DFT results

According to DFT-r2SCAN, cubic boron arsenide [#216] has a band gap's slope at 300 K (by vibrations at a fixed lattice) of -0.18 meV/K, a band gap's zero point shift (by vibrations at a fixed lattice) of -98 meV and a band gap's shift at 300 K (by vibrations at a fixed lattice) of -124 meV.

According to r2SCAN with HSE06 band edges, S_N in scandium carbodiimide (Sc₂(CN₂)₃) [#167] has a zero phonon line (hole capture at charge -1) of 3.06 eV, a relaxation energy (hole capture at charge -1) of 1.12 eV, a mean phonon energy (hole capture at charge -1) of 86 meV, a lower bound on the Huang Rhys factor (hole capture at charge -1) of 13.0, a classical barrier to nonradiative capture (hole capture at charge -1) of 0.84 eV and an emission peak if radiative (hole capture at charge -1) of 1.94 eV.

In the lab, YPO4 (I41/amd) shows a volume of 11.90 Å³/atom (diffraction). According to DFT-r2SCAN, YPO4 [P6422] has a volume of 14.2 Å³/atom.

According to EAM (force field), Ti₂CuAl₂ [#160] has an elastic constant C44 of 23.85 GPa, a Poisson's ratio (Hill average) of 0.349, a longitudinal speed of sound in a polycrystal of 5.319 km/s, a transverse speed of sound in a polycrystal of 2.560 km/s and an elastic Debye temperature of 337.3 K.

At the the Bethe-Salpeter equation (on r2SCAN's bands) level, BaBi2Nb2O9 [I4/mmm] shows a binding energy of the lowest singlet exciton by the Bethe-Salpeter equation of 0.211 eV and a separation of the lowest singlet from the first that isn't dark of 0.000 meV.

According to DFT-r2SCAN, Sr2CoAuN [P4/mmm] has a states at the Fermi level per eV per atom of its element (Sr 4d) of 0.53, a states at the Fermi level per eV per atom of its element (Co 3d) of 0.49, a states at the Fermi level per eV per atom of its element (Au 5d) of 0.034 and a states at the Fermi level per eV per atom of its element (N 2p) of 0.079.

When Y2Co3Al9 (Cmcm) is measured, the volume is 15.83 Å³/atom (diffraction). At the DFT-r2SCAN level, Y₂Co₃Al₉ [#15] shows a volume of 15.5 Å³/atom.

At the DFT-r2SCAN level, Fe₇Al₂ [#164] shows a density of 6.81 g/cm³.

According to r2SCAN+rVV10 shifted to the HSE06 gap, TlSnBr2F [P21/m] has an onset of direct absorption at 1 per μm of 3.52 eV, a computed onset above band gap of 0.27 eV, an onset of direct absorption at 10 per μm of 3.82 eV, a direct absorption at 589 nm of 0.00 per μm and an efficiency of an ideal solar cell 0.5 μm thick by direct absorption of 1.1 %.

At the r2SCAN+U level, KTaVO5 [C2/c] shows an electron density of states mass of 3.8 m_e, an effective density of conduction states at 300 K of 1.8e+20 per cm³, a distance to the next conduction band of its spin of 0.00 eV, a hole mass of 7.0 m_e, a hole density of states mass of 11 m_e and an effective density of valence states at 300 K of 9.1e+20 per cm³.

At the DFT-r2SCAN level, LaAgGa₂Al₄ [#123] shows a plasma frequency of 3.76 eV, a rms Fermi velocity of 6.46 ×10⁵ m/s, a resistivity times mean free path of 24.9 ×10⁻¹⁶ Ω m², a lowest plasma frequency of 3.15 eV, a highest plasma frequency of 4.04 eV and a resistivity times mean free path along best axis of 22.3 ×10⁻¹⁶ Ω m².

At the DFT-r2SCAN level, the (010) surface of CaYCuSe3 [Cmcm] (ending in Ca over 2 Se) shows a surface energy of 0.51 J/m2.

According to r2SCAN+rVV10, neutral Sb_Y in K₂YSbTe₄ [#10] (32-atom cell, from the pure elements) has a formation energy of 4.24 eV.

According to DFT-HSE06, the Y_Hf–La_Hf complex in o-hafnium oxide [#29] (remark: the host may rearrange around La_Hf–Y_Hf(+2); the host may rearrange around La_Hf(+1); the host may rearrange around Y_Hf(+1)) has a binding energy (positive if they attract) (La_Hf(+1) + Y_Hf(+1) → La_Hf–Y_Hf(+2)) of 0.68 eV.

According to r2SCANh, Ga₂₁Si₂As₂₁ [#1] has a computed band gap of 1.37 eV.

According to HSE03, the (110) MnCo₅ surface [#123] (3.4 Å film) (remark: doubtful: it includes the strain energy of another functional's geometry) has a surface energy of 1.46 J/m2.